Simulation summary

compound; space group; case; functional; remark; ΔH_f [eV per atom]; measured
Nb6InSn; Amm2; -; r2SCAN; -; -0.14; -
InSc₂Se₄Tl; P2/m, monoclinic; -; revTPSS; doubtful: it includes the strain energy of another functional's geometry; -1.27; -
Ca₅GeIn₂; I4/mcm, tetragonal; -; r2SCAN; -; -0.48; -
Al₅Li₂Rh₃; I4/m, tetragonal; -; PBEsol; -; -0.77; -
In0.367Ga0.633N; P63mc; random alloy; r2SCAN; -; -0.41; -
Mo₃S₃Se₂Te; Cm, monoclinic; -; HSE06+D3(BJ); -; -0.83; -
BaLiBiTe3; P21/m; -; HSE06; -; -1.06; -
HfO2; Pmn21; -; r²SCAN+rVV10; doubtful: it includes the strain energy of another functional's geometry; -3.95; HfO2 (phase not stated): formation enthalpy -1113 kJ/mol (298 K)
Ca₂O₈Rh₃; C2/m, monoclinic; -; r2SCAN; -; -1.68; -
C₁₂H₈CoN₈; P1̄, triclinic; -; r²SCAN+rVV10; -; 0.12; -
Mo₄O₁₅Y₂; P2₁/c, monoclinic; -; PBEsol; -; -2.46; -
O₃₂Sc₁₆SrZn₇; P4̄3m, cubic; -; r²SCANh; -; -3.27; -
Au₂ScTi; P4/mmm, tetragonal; -; r²SCAN+rVV10; -; -0.62; -
CaIrP; P6̄m2, hexagonal; -; WC; -; -0.91; -
ReFeNi2; Pmmn; -; r2SCAN; -; 0.07; -
As₂LaRhRu; I4̄m2, tetragonal; -; PET-MAD-S 1.6 (machine-learned potential); -; -0.96; -
NiAs-type PtSn; -; non-spin-polarized; r2SCAN; -; -0.61; PtSn (P63/mmc): formation enthalpy -117.2 kJ/mol (298 K, direct calorimetry)
In₃MnO₆; R3̄, rhombohedral; -; r²SCAN+U; -; -1.91; -
Hf₃Sc; Imm2, orthorhombic; -; r2SCAN; -; 0.00; -
NpFe4Al8; I4/mmm; -; r2SCAN; -; -0.33; -
HfSb₂; P4/nmm, tetragonal; -; r2SCAN; -; -0.40; -
Ga₂NiTa; P4/mmm, tetragonal; -; r2SCAN; -; -0.27; -
BaGePdRuSi; C222, orthorhombic; (1,1) superlattice; rMS-RPBEl; -; -0.61; -
Na₄O₈Rh₃Sc; R3̄m, rhombohedral; -; r2SCAN; -; -1.78; -
filled skutterudite CeOs₄P₁₂; -; -; r²SCAN+rVV10; -; -0.72; -
TeSe2; R-3m; -; r²SCAN+rVV10; -; 0.01; -
ordered Ba₀.₅Ca₀.₅LaOF₃; Pmma, orthorhombic; -; r2SCAN; -; -4.16; -
ordered In₀.₅Ga₀.₅As; I4̄2d, tetragonal; -; PET-OMAD-S (machine-learned potential); -; -0.25; -
As₄MnPd₃Sr₂; P4̄m2, tetragonal; -; r2SCAN; -; -0.84; -
C₁₀H₁₂O₄N₂; P1̄, triclinic; -; r²SCAN+rVV10; -; -0.39; -
CrMnGaC; R3m; -; r2SCAN; -; -0.10; -
Au₂BaGa₂Sn; P3̄m1, trigonal; -; r2SCAN; -; -0.44; -